{"compound": "1T-TiSe2", "space_group": "P-3m1", "measured": "C11 120 GPa, C12 42 GPa", "method": "revPBE+D3", "shear modulus (isotropic average) [GPa]": 37.9, "Young's modulus of a randomly oriented polycrystal [GPa]": 91.9, "orientation-averaged Poisson's ratio": 0.212, "stiffness matrix element C11 [GPa]": 125, "stiffness matrix element C12 [GPa]": 26.2, "stiffness matrix element C13 [GPa]": 24.0}
{"compound": "skutterudite iridium triarsenide", "method": "BLYP", "shear modulus (isotropic average) [GPa]": 76.4, "Young's modulus of a randomly oriented polycrystal [GPa]": 185, "orientation-averaged Poisson's ratio": 0.211, "stiffness matrix element C11 [GPa]": 216, "stiffness matrix element C12 [GPa]": 52.2, "stiffness matrix element C13 [GPa]": 52.2}
{"compound": "Ca3Ga3TaSi2O14", "space_group": "P321", "measured": "C11 152 GPa (langasite type, single crystal, 298 K, resonance-antiresonance), C12 75.2 GPa (impedance and pulse-echo), C13 85.5 GPa (impedance and pulse-echo)", "method": "r2SCAN+rVV10", "shear modulus (isotropic average) [GPa]": 43.5, "Young's modulus of a randomly oriented polycrystal [GPa]": 116, "orientation-averaged Poisson's ratio": 0.334, "stiffness matrix element C11 [GPa]": 165, "stiffness matrix element C12 [GPa]": 81.5, "stiffness matrix element C13 [GPa]": 83.9}
{"compound": "zircon-type ZrSiO4", "measured": "shear modulus 108.92 GPa (zircon, single crystal, 298 K, Hill average from single-crystal elastic constants, ultrasonic pulse), Young's modulus 226 GPa (zircon, ceramic, sintered product), Poisson's ratio 0.25 (zircon, 298 K), C11 423.7 GPa (ultrasonic pulse superposition and phase comparison), C12 69.7 GPa (zircon, single crystal, 298 K, nonmetamict), C13 150.2 GPa (zircon)", "method": "revPBE+D3", "shear modulus (isotropic average) [GPa]": 100, "Young's modulus of a randomly oriented polycrystal [GPa]": 259, "orientation-averaged Poisson's ratio": 0.298, "stiffness matrix element C11 [GPa]": 399, "stiffness matrix element C12 [GPa]": 62.7, "stiffness matrix element C13 [GPa]": 145}
{"compound": "Au-Ga compound AuGa2", "space_group": "No. 225", "method": "r2SCAN0", "shear modulus (isotropic average) [GPa]": 26.8, "Young's modulus of a randomly oriented polycrystal [GPa]": 73.8, "orientation-averaged Poisson's ratio": 0.376, "stiffness matrix element C11 [GPa]": 117, "stiffness matrix element C12 [GPa]": 90.6, "stiffness matrix element C13 [GPa]": 90.6}
{"compound": "chalcopyrite copper gallium diselenide", "space_group": "No. 122", "method": "PBE0", "shear modulus (isotropic average) [GPa]": 31.5, "Young's modulus of a randomly oriented polycrystal [GPa]": 81.6, "orientation-averaged Poisson's ratio": 0.295, "stiffness matrix element C11 [GPa]": 92.1, "stiffness matrix element C12 [GPa]": 51.7, "stiffness matrix element C13 [GPa]": 53.7}
{"compound": "cyanospinel potassium tetracyanomercurate", "method": "HSE06", "shear modulus (isotropic average) [GPa]": 3.56, "Young's modulus of a randomly oriented polycrystal [GPa]": 9.93, "orientation-averaged Poisson's ratio": 0.396, "stiffness matrix element C11 [GPa]": 22.1, "stiffness matrix element C12 [GPa]": 12.8, "stiffness matrix element C13 [GPa]": 12.8}
{"compound": "spinel-type potassium tetracyanozincate", "method": "PBE", "shear modulus (isotropic average) [GPa]": 4.70, "Young's modulus of a randomly oriented polycrystal [GPa]": 12.9, "orientation-averaged Poisson's ratio": 0.370, "stiffness matrix element C11 [GPa]": 24.4, "stiffness matrix element C12 [GPa]": 12.5, "stiffness matrix element C13 [GPa]": 12.5}
{"compound": "lithium metagermanate (Li2GeO3)", "space_group": "No. 36", "method": "revPBE+D3", "shear modulus (isotropic average) [GPa]": 41.7, "Young's modulus of a randomly oriented polycrystal [GPa]": 106, "orientation-averaged Poisson's ratio": 0.266, "stiffness matrix element C11 [GPa]": 132, "stiffness matrix element C12 [GPa]": 50.4, "stiffness matrix element C13 [GPa]": 49.1}
{"compound": "half-Heusler CoHfSb", "measured": "Young's modulus 192 GPa (half-Heusler, polycrystal, spark plasma sintered, PEM)", "method": "LDA", "shear modulus (isotropic average) [GPa]": 93.8, "Young's modulus of a randomly oriented polycrystal [GPa]": 237, "orientation-averaged Poisson's ratio": 0.262, "stiffness matrix element C11 [GPa]": 317, "stiffness matrix element C12 [GPa]": 90.3, "stiffness matrix element C13 [GPa]": 90.3}
{"compound": "trippkeite (copper(II) metaarsenite)", "method": "RPBE", "remark": "it relaxed far from the starting structure", "shear modulus (isotropic average) [GPa]": 3.96, "Young's modulus of a randomly oriented polycrystal [GPa]": 9.83, "orientation-averaged Poisson's ratio": 0.243, "stiffness matrix element C11 [GPa]": 2.1, "stiffness matrix element C12 [GPa]": 0.8, "stiffness matrix element C13 [GPa]": 0.7}
{"compound": "orthorhombic perovskite sodium magnesium fluoride", "measured": "shear modulus 46.7 GPa (orthorhombic perovskite, single crystal, 298 K, isotropic average)", "method": "HSE06", "shear modulus (isotropic average) [GPa]": 45.0, "Young's modulus of a randomly oriented polycrystal [GPa]": 112, "orientation-averaged Poisson's ratio": 0.247, "stiffness matrix element C11 [GPa]": 140, "stiffness matrix element C12 [GPa]": 42.4, "stiffness matrix element C13 [GPa]": 50.1}
{"compound": "orthorhombic CaZrO3", "space_group": "Pnma", "measured": "Young's modulus 180 GPa (ceramic)", "method": "B3LYP", "shear modulus (isotropic average) [GPa]": 93.0, "Young's modulus of a randomly oriented polycrystal [GPa]": 233, "orientation-averaged Poisson's ratio": 0.254, "stiffness matrix element C11 [GPa]": 301, "stiffness matrix element C12 [GPa]": 87.5, "stiffness matrix element C13 [GPa]": 110}
{"compound": "akimotoite (MgSiO3)", "space_group": "R-3", "measured": "shear modulus 132 GPa (ilmenite structure, 298 K, isotropic average), Poisson's ratio 0.24 (akimotoite), C11 472 GPa (ilmenite, single crystal), C12 153 GPa (single crystal, Brillouin spectroscopy at room conditions), C13 70 GPa (ilmenite structure, 298 K); MgSiO3 (phase not stated): Young's modulus 90 GPa (ceramic)", "method": "BEEF-vdW", "shear modulus (isotropic average) [GPa]": 119, "Young's modulus of a randomly oriented polycrystal [GPa]": 296, "orientation-averaged Poisson's ratio": 0.238, "stiffness matrix element C11 [GPa]": 421, "stiffness matrix element C12 [GPa]": 133, "stiffness matrix element C13 [GPa]": 68.8}
{"compound": "hexagonal pentatitanium trisilicide", "measured": "shear modulus 96 GPa (single crystal, Hill average of elastic constants measured by resonance), Young's modulus 234 GPa (single crystal, Hill average of elastic constants measured by resonance), Poisson's ratio 0.22 (hexagonal D88 (Mn5Si3 type), single crystal, derived from measured single-crystal elastic constants), C11 285 GPa (hexagonal Ti5Si3, 298 K), C12 106 GPa (single crystal, rectangular parallelepiped resonance), C13 53 GPa", "method": "vdW-DF2", "shear modulus (isotropic average) [GPa]": 79.7, "Young's modulus of a randomly oriented polycrystal [GPa]": 197, "orientation-averaged Poisson's ratio": 0.233, "stiffness matrix element C11 [GPa]": 244, "stiffness matrix element C12 [GPa]": 99.3, "stiffness matrix element C13 [GPa]": 46.5}
{"compound": "NaBrO3", "space_group": "P213", "measured": "shear modulus 16.68 GPa (cubic, single crystal, 298 K, Hill average of single-crystal constants, adiabatic, ultrasonic pulse), Poisson's ratio 0.265 (cubic, single crystal, 298 K, Hill average of single-crystal constants, adiabatic, ultrasonic pulse), C11 54.5 GPa (cubic, single crystal, 298 K), C12 19.1 GPa (cubic, single crystal, 298 K)", "method": "revPBE", "shear modulus (isotropic average) [GPa]": 11.0, "Young's modulus of a randomly oriented polycrystal [GPa]": 27.3, "orientation-averaged Poisson's ratio": 0.234, "stiffness matrix element C11 [GPa]": 31.1, "stiffness matrix element C12 [GPa]": 10.0, "stiffness matrix element C13 [GPa]": 10.0}